Simulation summary

Q: What does HSE06 give for In7AlAs8 (space group P-42m)?
A: The computed band gap is 0.7 eV.

Task: estimate the DSH result for K₂NbO₃F (space group I4mm).
Answer: computed band gap 4.8 eV

Task: estimate the HSE06 result for LiGaSb₂ (space group Pca2₁) (remark: without spin-orbit coupling).
Answer: computed band gap 0.1 eV

Task: estimate the HSE06 result for FeNi₆Pt (space group P6̄m2).
Answer: computed band gap 0.0 eV

Task: estimate the HSE06 result for CaBePF (space group P4/nmm).
Answer: computed band gap 2.0 eV

Task: estimate the HSE06 result for a random solid solution of CdSTe (Te content 37.5%) (space group P6₃mc).
Answer: computed band gap 1.6 eV

Q: What does HSE06 give for C₂₈H₄₀B₂N₈Ni (space group P1̄)?
A: The computed band gap is 4.7 eV.

Q: What does N12-SX give for SrZrO₃ (strontium zirconate) (space group P6₃/mmc)?
A: The computed band gap is 5.1 eV.

Task: estimate the r2SCAN+U result for CuMn₂O₅ (space group Cc).
Answer: computed band gap 0.0 eV

Q: What does HSE06 give for TaCo₃Al₂ (space group P4/mmm)?
A: The computed band gap is 0.0 eV.

Task: estimate the HSE06+D3(BJ) result for As (arsenic) (space group R3̄m).
Answer: computed band gap 1.0 eV
When As (Cmce) is measured, the band gap is 0.29 eV (quoted from a scanning tunnelling study).

Task: estimate the optB86b-vdW result for HfCuZn2 (space group F-43m).
Answer: computed band gap 0.0 eV

Q: What does HSE06 give for NiAlON (space group P4/nmm)?
A: The computed band gap is 0.0 eV.

Task: estimate the r2SCAN result for Sr₂Pd₂Ge (space group Fdd2).
Answer: computed band gap 0.0 eV

Task: estimate the HSE06 result for KCeAuSe₃ (space group Cmcm).
Answer: computed band gap 1.4 eV

Q: What does HSE06 give for KF·2H₂O (space group Pmc2₁)?
A: The computed band gap is 7.3 eV.